Simulation summary

| formula | space group | system | lab value | functional | remark | result |
|---|---|---|---|---|---|---|
| KNaFeSi4O10 | P-1 | - | - | r2SCAN+U and HSE06 | - | static k value 6 |
| Pt2Sc2O7 | Fd-3m | - | - | hybrid DFT (HSE06) | - | calculated E_gap 3.6 eV |
| K6Si2O7 | P21/c | - | - | DFT (r2SCAN) | - | incompressibility 46 GPa |
| Ba2SrWO6 | I4/m | (100) surface, ending in O over O and Ba2SrWO2 | - | DFT (r2SCAN) | - | outward displacement of the outermost O atoms relative to the slab centre -0.35 Å |
| K2LaYTe4 | P2/m | - | - | r2SCAN+D3(BJ)-ATM | - | static k value 12 |
| HgF | I4/mmm | at 2 GPa | HgF (I4/mmm) at ambient pressure: volume = 18.25 Å³/atom (diffraction) | LDA+SOC | - | average volume per atom 16 Å^3/atom |
| Sr3La(CN2)2F5 | Cm | - | - | DFT (r2SCAN) | signs depend on the cell's orientation | piezoelectric constant e11 -0.20 C m⁻²; piezoelectric constant e12 -0.43 C m⁻²; piezoelectric constant e13 0.04 C m⁻²; piezoelectric constant e15 0.16 C m⁻²; piezoelectric constant e24 0.02 C m⁻²; piezoelectric constant e26 -0.45 C m⁻² |
| YScIn | I4mm | - | - | DFT (r2SCAN) | - | 5p orbital population per In atom (occupied states) 2.5; band center ε_5p − E_F of occupied In states -2.08 eV |
| Ti3Pt4 | I4/mmm | -0.8% uniaxial strain along [100] | - | DFT (r2SCAN) | - | average volume per atom 16 Å^3/atom |
| amorphous La0.2Al0.2O0.6 | - | Li interstitial defect (Li_i) | - | hybrid DFT (HSE06) | this method failed its lab check; a learned potential made the glass | site-to-site spread (1σ) of the (+1/0) transition level above the valence band maximum 0.24 eV |
| Y0.25La0.75VO4 | I41/amd | disordered solid solution | - | DFT (r2SCAN) | - | alloy mixing energy E_mix 6.6 meV per atom; Ω (regular solution model) 0.211 eV per shared site; volumetric mass density 4.54 g/cm³; unit-cell volume increase over the Vegard value 0.1 % |
| Fe5Co | Cmmm | - | - | r2SCAN+SOC | - | Co orbital moment for magnetization along the b axis 0.064 μB; m_orb(Co) for M ∥ c 0.064 μB |
| Ga12Al6Sn | R-3m | - | - | DFT (r2SCAN) | - | 4s orbital population per Ga atom (occupied states) 1.2; band center ε_4s − E_F of occupied Ga states -5.83 eV; 4p orbital population per Ga atom (occupied states) 1.9; band center ε_4p − E_F of occupied Ga states -3.96 eV; 3p orbital population per Al atom (occupied states) 1.9; band center ε_3p − E_F of occupied Al states -4.54 eV |
| LaCo3Cr4O12 | Im-3 | at 600 K | - | r2SCAN+U | - | median mean free path of heat carriers 35 nm; thermal-conductivity-weighted median phonon group velocity 4.0 km s⁻¹; κ-weighted median phonon relaxation time 6.7 ps |
| CaCo2Ni2 | I4/mmm | - | - | DFT (r2SCAN) | - | magnetization M 1.0 μB per atom |
| K2Cu2TeO6 | C2/m | - | - | DFT (r2SCAN) | - | abs(m_spin) on Cu (SOC) 0.65 μB |
| Sr2Au3In5 | Cmc21 | - | - | DFT (r2SCAN) | - | 5d orbital population per Au atom (occupied states) 9.6; band center ε_5d − E_F of occupied Au states -4.88 eV; 5s orbital population per In atom (occupied states) 1.4; band center ε_5s − E_F of occupied In states -5.37 eV; 5p orbital population per In atom (occupied states) 2.3; band center ε_5p − E_F of occupied In states -2.79 eV |
| KFePdF6 | I4/mmm | (1 1 0)-oriented surface | - | r2SCAN+U | - | specific surface energy 0.6 J m-2 |
| alpha-SnS | Pnma | - | - | r2SCAN+rVV10 | without LO-TO splitting | top zone-centre optical mode 285 cm^-1 |
| Li2MnZrS4 | P2/m | - | - | r2SCAN shifted to the HSE06 gap | - | calculated absorption edge offset above E_g 0.98 eV; direct absorption onset at α = 10 μm⁻¹ 2.35 eV; absorption coefficient at 589 nm from direct transitions 4.2 per μm; ideal solar cell efficiency η (thickness L = 0.5 μm, direct absorption) 12.1 % |
| CuGaSeS | Cc | p-type carriers | - | r2SCAN+SOC | The undoped crystal's own electrons and holes change the coefficient by 10 μV/K or more up to 10¹⁸ per cm³ at 900 K, and the second set's often at heavier doping and lower temperature too. Those values hang on the gap, and on giving electrons and holes the same relaxation time. r2SCAN usually makes a gap too narrow. HSE06 gives these bands a gap of 1.72 eV | Seebeck coefficient at 300 K and a carrier concentration of 1e+18 cm⁻³ 475 μV/K; Seebeck coefficient at 300 K and a carrier concentration of 1e+19 cm⁻³ 284 μV/K; Seebeck coefficient at 300 K and a carrier concentration of 1e+20 cm⁻³ 136 μV/K; Seebeck coefficient at 300 K and a carrier concentration of 1e+21 cm⁻³ 72 μV/K |
| CaV4O9 | P4/n | at 600 K | - | r2SCAN+U | - | lattice thermal conductivity 4.3 W/(m·K); isotope-pure lattice thermal conductivity (LTC) 4.3 W/(m·K); lattice thermal conductivity at a grain size of 100 nm 3.4 W/(m·K); phonon thermal diffusivity D_ph 1.4 mm²/s; heat capacity at constant volume (C_v) 3.04 MJ/(m³ K); heat-capacity-weighted relative anharmonic linewidth (% of phonon frequency) 2.6 |
| V2FeAl | I4/mmm | - | - | DFT (r2SCAN) | - | mean-field ordering temperature 1010 K |
| CoTcF6 | R-3 | - | - | r2SCAN+U | - | 3d orbital population per Co atom (occupied states) 7.1; VBM-referenced center of mass of the occupied Co 3d partial DOS -2.47 eV; 4d orbital population per Tc atom (occupied states) 4.5; VBM-referenced center of mass of the occupied Tc 4d partial DOS -3.35 eV; 2p orbital population per F atom (occupied states) 5.6; VBM-referenced center of mass of the occupied F 2p partial DOS -4.43 eV |